Calculated properties

When MgInGa4S8 (F-43m) (-3% uniaxial strain along [111], other dimensions held) is calculated with DFT-PBEsol, the density of states within about 0.4 eV of the Fermi level is 0.171 states/eV per atom, the energy relative to the unstrained cell is 6.783 meV/atom and the uniaxial stress, positive in tension is -3.717 GPa.
When AuRuTa (I4mm, no. 107) is calculated with DFT-r2SCAN, the formation energy is -0.22 eV per atom.
We ran r2SCAN with HSE06 band edges on N on O's site in delta′-SrSiO3 (P21/c) (site 4e at 0.32 0.06 0.54) and found that its zero phonon line (electron capture at charge 0) is 4.28 eV, its relaxation energy (electron capture at charge 0) is 1.36 eV, its mean phonon energy (electron capture at charge 0) is 82 meV, its lower bound on the Huang Rhys factor (electron capture at charge 0) is 16.7 and its emission peak if radiative (electron capture at charge 0) is 2.92 eV.
When InPd4Sr (F-43m, no. 216) is calculated with DFT-r2SCAN, the absorption of a small sphere in water (400 to 700 nm) is 19 μm²/μm³ and the absorption of a small sphere in water (700 to 1350 nm) is 4.0 μm²/μm³.
When BiAsSe3 (R3m, no. 160) is calculated with r2SCAN+rVV10, the layer thickness between outermost nuclei is 6.76 Å, the layer strain when freed is -0.4 %, the layer spacing in the crystal is 9.59 Å and the shortest contact between layers is 3.66 Å.
When Tm3SmLi4Te8 (R-3m, no. 166) is calculated with r2SCAN+rVV10 (remark: 4f levels left out), the calculated band gap with spin-orbit coupling is 0.95 eV.
We ran DFT-r2SCAN on IrMnSi (P-62m, no. 189) and found that its states at the Fermi level is 0.25 per eV per atom.
When C10H10Cl4N2Pt (C2/m, no. 12) is calculated with PET-MAD-S 1.6+D3(BJ) (machine-learned potential), the volume is 11.3 Å³ per atom. Measurements on C10H10Cl4N2Pt (C2/m) find a volume of 11.74 Å³/atom (173 K, diffraction).
We ran r2SCAN+rVV10 with HSE06 band edges on an orthorhombic LaYO3(110)/orthorhombic SrZnO2(001) junction and found that its valence offset (film less substrate) is -0.754 eV and its conduction offset (film less substrate) is 1.75 eV.
We ran DFT-r2SCAN on the (10-17) surface of dolomite CaMg(CO3)2 (R-3) and found that its surface energy is 0.73 J/m².
When C12H10N10Zn (P-1, no. 2) is calculated with r2SCAN+rVV10, the mean electron effective mass is 6.80 electron masses.
We ran DFT-r2SCAN on ZnAg2 (P-3m1, no. 164) and found that its calculated band gap is 0.00 eV.
We ran r2SCAN+rVV10 on ScSeS (C2/m, no. 12) and found that its volume is 21.2 Å³ per atom.
When Al3RhNi2Zr3 (P-62m, no. 189) is calculated with DFT-r2SCAN, the mean Bader charge (Zr) is 1.52 e, the mean Bader charge (Ni) is -2.22 e, the mean Bader charge (Rh) is -3.44 e and the mean Bader charge (Al) is 1.10 e.
We ran DFT-r2SCAN on Ni2BaAsP (I4mm, no. 107) and found that its volume is 19.2 Å³ per atom.
We ran DFT-r2SCAN on YAuGeS3 (Pnma) and found that its highest phonon frequency is 380 cm-1, its highest longitudinal phonon frequency at gamma is 380 cm-1, its mean phonon frequency is 170 cm-1, its Debye temperature of the mean phonon frequency is 327 K, its widest phonon gap is 24 cm-1 and its zero point energy is 31.7 meV/atom.
We ran DFT-r2SCAN on Sr6Ge5N2 (Pmmn) and found that its states at the Fermi level per eV per atom of its element (Sr 4d) is 0.10, its states at the Fermi level per eV per atom of its element (Ge 4s) is 0.002, its states at the Fermi level per eV per atom of its element (Ge 4p) is 0.14 and its states at the Fermi level per eV per atom of its element (N 2p) is 0.052.
When Y4NS3 (I4/mmm) is calculated with DFT-r2SCAN, the interband ε2 (0.5 eV) is 51, the interband ε2 (0.75 eV) is 24, the interband ε2 (1 eV) is 8.1, the interband ε2 (1.25 eV) is 4.1, the interband ε2 (1.5 eV) is 2.4 and the interband ε2 (2 eV) is 1.3.
We ran r2SCAN+rVV10 on orthorhombic FeP2(101) grown on orthorhombic Au2O3(110) and found that its shortest distance across is 1.53 Å.
When O on As's site in Cd2Ge2As3P (C2) (site 4c at 0.25 0.26 0.72) is calculated with r2SCAN+rVV10 with HSE06 band edges (remark: further charges may be stable), the zero phonon line (hole capture at charge 0) is 0.42 eV, the relaxation energy (hole capture at charge 0) is 0.43 eV, the mean phonon energy (hole capture at charge 0) is 13 meV, the lower bound on the Huang Rhys factor (hole capture at charge 0) is 33.5 and the classical barrier to nonradiative capture (hole capture at charge 0) is 0.00 eV.
We ran DFT-r2SCAN on Ca2Cu4Zn3Al (P-4m2) and found that its mean Bader basin volume (Ca) is 13.9 Å³, its mean Bader basin volume (Cu) is 19.6 Å³, its mean Bader basin volume (Zn) is 18.1 Å³ and its mean Bader basin volume (Al) is 12.7 Å³.
We ran r2SCAN+U on orthorhombic CrNdO3 and found that its hole mass (along a) is 3.6 m_e, its hole mass (along b) is 4.0 m_e and its hole mass (along c) is 4.5 m_e.
We ran DFT-r2SCAN on AuCa2 (Pnma, no. 62) and found that its unscreened plasma energy of free electrons is 3.14 eV, its least unscreened plasma energy over polarisations is 2.85 eV, its lowest plasmon is 3.53 eV, its width of clear window above plasmon is 0.00 eV, its plasmonic quality −ε1/ε2 at 633 nm is 0.84 and its sunlight absorbed by an opaque piece is 34 %.
When C13H16ClNOS (P-1, no. 2) is calculated with r2SCAN+rVV10, the electron density of states mass is 10 m_e, the effective density of conduction states at 300 K is 8.4e+20 per cm³, the distance to the next conduction band is 0.00 eV, the hole mass is 7.3 m_e, the hole density of states mass is 11 m_e and the effective density of valence states at 300 K is 9e+20 per cm³.